At the r2SCAN+U level, trigonal Fe1 Mg1 O6 Te1 (space group P312) (remark: without LO-TO splitting) shows a top optical phonon of 694 cm⁻¹.

At the PBEsol level, cubic B1 Ru3 V1 (space group Pm-3m) (remark: without LO-TO splitting) shows a top optical phonon of 736 cm⁻¹.

According to HSE06+D3(BJ), ZrSnS2Te2 (space group P3m1) (remark: without LO-TO splitting) has a top optical phonon of 319 cm⁻¹.

According to r²SCAN, tetragonal Ba3 Gd2 O7 (space group I4/mmm) (remark: has imaginary modes; without LO-TO splitting) has a top optical phonon of 501 cm⁻¹.

At the MACE-MPA-0 (machine-learned potential) level, Mg2HfPt3 (space group P4/mmm) (remark: without LO-TO splitting) shows a top optical phonon of 350 cm⁻¹.

According to r²SCAN, tetragonal Al1 Pd2 Sb1 Zr2 (space group I-42d) (remark: without LO-TO splitting) has a top optical phonon of 295 cm⁻¹.

At the PBEsol level, hexagonal As2 Co1 Re1 (space group P6_3/mmc) (remark: without LO-TO splitting) shows a top optical phonon of 269 cm⁻¹.

At the PBEsol level, tetragonal P4 Si1 Sn1 Zn2 (space group I-4) (remark: without LO-TO splitting) shows a top optical phonon of 456 cm⁻¹.

At the PET-OMAD-S (machine-learned potential) level, trigonal Au2 Bi1 In2 (space group P3m1) (remark: without LO-TO splitting) shows a top optical phonon of 137 cm⁻¹.

According to MACE-MPA-0 (machine-learned potential), TiRhCuAl (space group F-43m) (remark: without LO-TO splitting) has a top optical phonon of 283 cm⁻¹.

In experiments on PdSe2 (Pbca), the highest zone-centre phonon is 271.5 cm⁻¹ (orthorhombic puckered pentagonal layered, 300 K, Raman). According to BEEF-vdW, orthorhombic PdSe2 (remark: without LO-TO splitting) has a top optical phonon of 249 cm⁻¹.

According to MACE-MPA-0 (machine-learned potential), tetragonal Ag1 Al2 Fe1 Rh4 (space group P4/mmm) (remark: without LO-TO splitting) has a top optical phonon of 288 cm⁻¹.

At the r²SCAN level, InAlP2 (space group I-42d) (remark: without LO-TO splitting) shows a top optical phonon of 439 cm⁻¹.

According to HSEsol, monoclinic Hg1 Mg2 Se3 (space group Cc) (remark: without LO-TO splitting) has a top optical phonon of 301 cm⁻¹.

At the r2SCAN+U level, AgFe(SeO3)2 (space group Pna21) (remark: without LO-TO splitting) shows a top optical phonon of 815 cm⁻¹.

According to r²SCAN, rhombohedral F6 Hg1 Zr1 (space group R-3) (remark: doubtful: it relaxed to a cell whose proportions differ from the given one's by over 8%; without LO-TO splitting) has a top optical phonon of 607 cm⁻¹.

At the PBEsol level, orthorhombic Mg1 Sb2 Sr2 (space group Cmc2_1) (remark: without LO-TO splitting) shows a top optical phonon of 254 cm⁻¹.

According to PBEsol, orthorhombic Pb1 S2 Ti1 Zr1 (space group Cmcm) (remark: without LO-TO splitting) has a top optical phonon of 391 cm⁻¹.

According to r2SCAN+U, orthorhombic Mn2 O5 Sc1 (space group Pbam) (remark: has imaginary modes; without LO-TO splitting) has a top optical phonon of 742 cm⁻¹.

According to r²SCAN, tetragonal Ag1 Ca4 O5 (space group I4/m) (remark: has imaginary modes; without LO-TO splitting) has a top optical phonon of 402 cm⁻¹.

At the HSE06 level, Y2SnMoO8 (space group I-4) (remark: without LO-TO splitting) shows a top optical phonon of 899 cm⁻¹.

At the HSE06 level, cubic Al1 Cu4 Ta1 (space group F-43m) (remark: without LO-TO splitting) shows a top optical phonon of 358 cm⁻¹.

At the MACE-MPA-0 (machine-learned potential) level, orthorhombic Ag1 As1 Au2 S4 (space group Pmn2_1) (remark: without LO-TO splitting) shows a top optical phonon of 310 cm⁻¹.

At the PBE0-1/3+SOC level, CsRbGe2F6 (space group Pm) (remark: without LO-TO splitting) shows a top optical phonon of 576 cm⁻¹.